DFT results

According to r2SCAN+rVV10 shifted to the HSE06 gap, CsAgCl4 [C2/c] has a theoretical absorption edge offset above Eg of 0.10 eV, an E_onset (direct absorption, α = 10/μm) of 2.40 eV, a direct optical absorption coefficient α at λ = 589 nm of 0.00 per μm and a η_max of an ideal 0.5 μm thick solar cell (direct transitions only) of 17.1 %. At the r2SCAN+rVV10 level, YHoNa₂Se₄ [P2/m] (remark: 4f levels left out) shows a theoretical bandgap energy of 2.20 eV. According to r2SCAN meta-GGA, the (21-30) surface plane of NiFe₃ [P6₃/mmc] has a workfunction of 4.08 eV. According to EAM (force field), Ag₂Pt₅Pd [Immm] (+1.6% uniaxial strain parallel to [001]) has a lowest ω_opt(Γ) (< 0 if imaginary) of 64.63 cm⁻¹. According to HSE06 + SOC, negative charge carriers (e⁻) in Re₂ZnSr₄O₁₂ [R-3m] has a thermoelectric power at 600 K and a carrier density of 1e+18 cm⁻³ of -785 μV K⁻¹, a thermoelectric power at 600 K and a carrier density of 1e+19 cm⁻³ of -587 μV K⁻¹, a thermoelectric power at 600 K and a carrier density of 1e+20 cm⁻³ of -388 μV K⁻¹ and a thermoelectric power at 600 K and a carrier density of 1e+21 cm⁻³ of -190 μV K⁻¹. According to r2SCAN+rVV10, Na2LaHoTe4 [P2/m] has a conduction-band effective mass at 5° from the a axis of 0.46 m0, a b-axis electron effective mass of 0.47 m0 and a me* at 5° from the ab-plane normal of 0.70 m0. At the r2SCAN+rVV10 with HSE06 band edges level, P-4m2 Si3Ge(112) [diamond structure (110)] on P-4m2 AlGaAs2(100) [zincblende (110)], fit 2 (remark: not checked against measurements) shows a valence band offset Ev(Si₃Ge) − Ev(AlGaAs₂) of 0.40 eV and a conduction band offset Ec(Si₃Ge) − Ec(AlGaAs₂) of -0.53 eV. At the r2SCAN with hybrid band edges level, the GaN–a-Si₀.₉Ca₀.₁O₁.₉ interface (remark: a learned potential made the glass; this method failed a lab check: barrier for electrons) shows an electron barrier height of 3.31 eV. According to r2SCAN meta-GGA, AuSn2 [Pbca] has a spectral width of the hyperbolic regime of 0.00 eV and a mean imaginary part of the interband dielectric function from 800 to 2500 nm of 67. According to r2SCAN meta-GGA, Mo4Fe2Si5 [Ibam] has a Fermi-level DOS projected onto Mo 4d orbitals (per eV per Mo atom) of 1.16, a Fermi-level DOS projected onto Fe 3d orbitals (per eV per Fe atom) of 0.92 and a Fermi-level DOS projected onto Si 3p orbitals (per eV per Si atom) of 0.092. At the r2SCAN+rVV10 level, wolframite-type MoNiO₄ ((010) in-plane biaxial strain of -1%) (remark: not the ground state) shows a highest spin moment of any atom of 1.663 Bohr magnetons. In experiments on unstrained MoNiO4 (C2/m), the ordered moment is 1.45 μB (for Ni, 1.5 K, neutron powder diffraction). At the HSE06 hybrid DFT level, FeBa₃Ge₅O₁₄ [C2] shows a theoretical bandgap energy of 1.89 eV. At the r2SCAN+U level, UB₄O₈ [C2/c] shows a me* of 9.20 m0. At the r2SCAN meta-GGA level, Al₃Zn₂Hf [Cmmm] shows an interband ε2 at 0.5 eV of 27, an interband ε2 at 0.75 eV of 22, an interband ε2 at 1 eV of 24, an interband ε2 at 1.25 eV of 30, an interband ε2 at 1.5 eV of 31 and an interband ε2 at 2 eV of 35. At the r2SCAN meta-GGA level, Zn₆Cu₅Ni [Immm] shows an intensity reflection coefficient at 450 nm of 33 %, an intensity reflection coefficient at 550 nm of 73 %, an intensity reflection coefficient at 633 nm of 80 % and an intensity reflection coefficient at 650 nm of 81 %. At the HSE06 + SOC level, Ag6SiO4(SeO4) [I41/amd] shows a thermoelectric power of the undoped crystal at 600 K with density-of-states scattering of -593 μV K⁻¹ and a thermoelectric power of the undoped crystal at 900 K with density-of-states scattering of -438 μV K⁻¹. At the r2SCAN+rVV10 level, Cu2BeSiTe4 [I-42m] shows a density of states effective mass for electrons of 0.44 m0, a Nc at 300 K of 7.3e+18 cm⁻³, an energy separation to the next conduction band of 1.36 eV, a hole eff. mass of 0.35 m0, a density of states effective mass of holes of 0.86 m0 and an effective density of states in the valence band at 300 K of 2e+19 cm⁻³. At the r2SCAN+U level, MoCdLi₂F₈ [C2/m] shows a magnetisation μ0M of 0.16 T. At the HSE06 hybrid DFT level, interstitial Pt in GaInZnO₄ [R3m] shows a trap level Et − Ev (+4/+2) of 0.99 eV and a trap depth Ec − Et (+4/+2) of 2.03 eV. At the r2SCAN meta-GGA level, the inner-shell 4f electrons of Ta atoms in W₇Ta [Im-3m] (reference: tantalum, in space group 229) shows a binding energy relative to the Fermi level of 22.25 eV, a binding energy shift ΔEB of 0.65 eV, a core-level shift excluding final-state screening of 0.36 eV and a BE shift due to core-hole screening of 0.29 eV. According to r2SCAN meta-GGA, ordered Zr₀.₇₅Ti₀.₂₅Fe₂ [R3m] has an elastic tensor component C11 of 258 GPa, an elastic tensor component C12 of 81.9 GPa, an elastic tensor component C13 of 74.2 GPa, an elastic tensor component C33 of 267 GPa, an elastic tensor component C44 of 79.4 GPa and an elastic tensor component C14 of -11.5 GPa. At the r2SCAN+rVV10 and r2SCAN level, In₂ZnTe₄ [P-42m] shows a longitudinal piezoelectric e constant maximised over direction of 0.18 C m⁻², a maximum longitudinal piezoelectric coefficient d33* of 3.5 pC/N, a highest shear-mode piezoelectric charge coefficient of 7.0 pC/N, an absolute value of the hydrostatic piezoelectric charge coefficient of 0.0 pC/N, an effective g33 along the optimum direction of 33.3 mV m/N and a maximum piezoelectric coupling k² for the thickness mode of 0.4 %. At the r2SCAN with HSE06 band edges level, a F-on-S substitution in In₅Bi₃S₁₂ [C2/m] (Wyckoff 4i, x = 0.19, y = 0, z = 0.35, growth conditions giving the defect its lowest formation energy) shows a defect formation energy at the valence band maximum (q = +1) of -1.20 eV and a defect formation energy at the valence band maximum (q = 0) of 0.88 eV. At the DFT-LDA level, Tl₂CuAgS₄ [I-42m] ((001) in-plane biaxial strain of +3.6%) shows a lowest ω_opt(Γ) (< 0 if imaginary) of 43.96 cm⁻¹. At the HSE06 hybrid DFT level, a Cr-on-Al substitution in YAP (AlYO₃) (substituted fraction x = 1/8) shows a theoretical largest Eg near the Fermi energy of 5.605 eV, a theoretical HOMO-LUMO gap of 5.605 eV, a net magnetic moment of the simulation cell (spin only) of 3 Bohr magnetons and a highest spin moment of any atom of 2.543 Bohr magnetons. According to r2SCAN meta-GGA, AuGeP [P3m1] has a K0 of 104 GPa. At the B3LYP level, tetragonal WSi2 [I4/mmm] shows a formation energy from the elements of -0.04 eV/atom. Experimentally, it has a formation enthalpy of -91.8 kJ/mol. According to r2SCAN meta-GGA, Zr5Zn2 [C2/c] has a ħω_p (intraband, unscreened) of 1.82 eV, a smallest principal value of unscreened ħω_p of 1.75 eV, a lowest plasmon energy of 15.58 eV, a localised surface plasmon Q factor (−ε1/ε2) for 633 nm light of 0.03, an absorptance averaged over the solar spectrum in the opaque limit of 39 % and a visible light transmittance of a 10 nm film of 18 %. According to r2SCAN with HSE06 band edges, a Ru-on-Sn substitution in rutile SnO₂ has a trap level Et − Ev (+2/+1) of 0.41 eV, a trap depth Ec − Et (+2/+1) of 2.43 eV, a trap level Et − Ev (+1/0) of 1.69 eV and a trap depth Ec − Et (+1/0) of 1.15 eV. At the r2SCAN meta-GGA level, In₂Zr [Cmmm] shows a formation energy from the elements of -0.40 eV/atom. Measurements on In2Zr (I41/amd) find a formation enthalpy of -114.6 kJ/mol (298 K, drop solution calorimetry in liquid aluminium). At the r2SCAN+rVV10 level, Na2Cd2Se2S [C2/m] shows a m*h (20° off [10−1]) of 0.46 m0, a b-axis hole mass mh,b of 1.7 m0 and a m*h (18° off [101]) of 1.9 m0. At the rev-vdW-DF2 level, PdN₂F₁₄ [I4/m] ((001) in-plane biaxial strain of +4.5%) shows a theoretical bandgap energy of 1.76 eV.